ScAu2Mg [Fm-3m] by GGA-PBEsol (remark: without LO-TO splitting) → highest-frequency Γ mode without LO–TO splitting 252 1/cm
half-Heusler ScNiSb, +1.5% biaxial strain parallel to (001) by GGA-PBEsol (remark: without LO-TO splitting) → highest-frequency Γ mode without LO–TO splitting 249 1/cm
InSb [F-43m], on the lattice of GaSb by GGA-PBE (remark: without LO-TO splitting) → highest-frequency Γ mode without LO–TO splitting 213 1/cm; vs observed: unstrained InSb (zincblende, F-43m): highest zone-centre phonon 179.6 cm⁻¹ (300 K, polarized micro-Raman)
PtK2 [Fm-3m] by PET-OMAD-S (machine-learned potential) (remark: without LO-TO splitting) → highest-frequency Γ mode without LO–TO splitting 118 1/cm
AgMo3 [P4/mmm] by PET-OMat-S (machine-learned potential) (remark: without LO-TO splitting) → highest-frequency Γ mode without LO–TO splitting 242 1/cm
Mg2SSe [P3m1] by GGA-PBEsol (remark: without LO-TO splitting) → highest-frequency Γ mode without LO–TO splitting 331 1/cm
ZnTeO4 [P2/c] by GGA-PBEsol (remark: without LO-TO splitting) → highest-frequency Γ mode without LO–TO splitting 757 1/cm
CaC2-type YC2 by PET-OMat-S (machine-learned potential) (remark: without LO-TO splitting) → highest-frequency Γ mode without LO–TO splitting 1639 1/cm
ZrWCu6 [Pmm2] by MACE-MPA-0 (machine-learned potential) (remark: without LO-TO splitting) → highest-frequency Γ mode without LO–TO splitting 206 1/cm
Na3Al3(BO3)4 [I-43d] by r²SCAN (remark: without LO-TO splitting) → highest-frequency Γ mode without LO–TO splitting 1412 1/cm
K2S [Fm-3m], at p = 3 GPa by GGA-PBEsol (remark: without LO-TO splitting) → highest-frequency Γ mode without LO–TO splitting 208 1/cm
ZnAl2SiP4 [P222_1] by r2SCAN+rVV10 (remark: without LO-TO splitting) → highest-frequency Γ mode without LO–TO splitting 488 1/cm
LiMgRhSn [F-43m] by PET-OMAD-S (machine-learned potential) (remark: without LO-TO splitting) → highest-frequency Γ mode without LO–TO splitting 365 1/cm
3C-SiC [F-43m], +2% uniaxial strain along [110] by GGA-PBEsol (remark: without LO-TO splitting) → highest-frequency Γ mode without LO–TO splitting 788 1/cm; vs observed: unstrained SiC (3C (zinc blende), F-43m): highest zone-centre phonon 797.5 cm⁻¹ (292 K, FTIR reflectance)
TiNb2C3 [P-3m1] by GGA-PBEsol (remark: without LO-TO splitting) → highest-frequency Γ mode without LO–TO splitting 645 1/cm
PbCdSSe [R3m] by PET-OMat-S (machine-learned potential) (remark: without LO-TO splitting) → highest-frequency Γ mode without LO–TO splitting 198 1/cm
RuNi [R-3m] by GGA-PBEsol (remark: without LO-TO splitting) → highest-frequency Γ mode without LO–TO splitting 248 1/cm
TaWC [P3m1] by PET-OMAD-S (machine-learned potential) (remark: without LO-TO splitting) → highest-frequency Γ mode without LO–TO splitting 672 1/cm
TlSe-type TlInSe2 by GGA-PBEsol (remark: without LO-TO splitting) → highest-frequency Γ mode without LO–TO splitting 227 1/cm
NaLi2Bi [Fm-3m] by GGA-PBEsol (remark: without LO-TO splitting) → highest-frequency Γ mode without LO–TO splitting 283 1/cm
WAlN2 [P3m1] by PET-OMat-S (machine-learned potential) (remark: without LO-TO splitting) → highest-frequency Γ mode without LO–TO splitting 759 1/cm
RuPtAgGa [F-43m], at the lattice parameters of RuPtAgAl by r²SCAN (remark: without LO-TO splitting) → highest-frequency Γ mode without LO–TO splitting 214 1/cm
Ga3P2N [I-4m2] by GGA-PBEsol (remark: without LO-TO splitting) → highest-frequency Γ mode without LO–TO splitting 475 1/cm
Ga2PAs [R-3m] by GGA-PBEsol (remark: without LO-TO splitting) → highest-frequency Γ mode without LO–TO splitting 210 1/cm
CdZn2Se2Te [P3m1] by GGA-PBE (remark: without LO-TO splitting) → highest-frequency Γ mode without LO–TO splitting 214 1/cm
GaAl2As2Sb [I-4m2] by PET-OMAD-S+D3(BJ) (machine-learned potential) (remark: without LO-TO splitting) → highest-frequency Γ mode without LO–TO splitting 367 1/cm
rutile RhO2 by LDA (remark: without LO-TO splitting) → highest-frequency Γ mode without LO–TO splitting 781 1/cm
Ba2AlTaO6 [Fm-3m] by MACE-MPA-0 (machine-learned potential) (remark: without LO-TO splitting) → highest-frequency Γ mode without LO–TO splitting 742 1/cm
wurtzite ZnO [P63mc], +1.5% uniaxial strain along [0001] by Tersoff (force field) (remark: without LO-TO splitting) → highest-frequency Γ mode without LO–TO splitting 659 1/cm; vs observed: ZnO (P63mc): highest zone-centre phonon 552 cm⁻¹ (the silent B1 mode, at 10 K, by inelastic neutron scattering, on a single crystal)
WVN2 [P-6m2] by r²SCAN (remark: without LO-TO splitting) → highest-frequency Γ mode without LO–TO splitting 632 1/cm
TiWRuC [P-6m2] by PET-OMAD-S (machine-learned potential) (remark: without LO-TO splitting) → highest-frequency Γ mode without LO–TO splitting 691 1/cm
NbIr3 [Pm-3m] by PET-OMAD-S (machine-learned potential) (remark: without LO-TO splitting) → highest-frequency Γ mode without LO–TO splitting 164 1/cm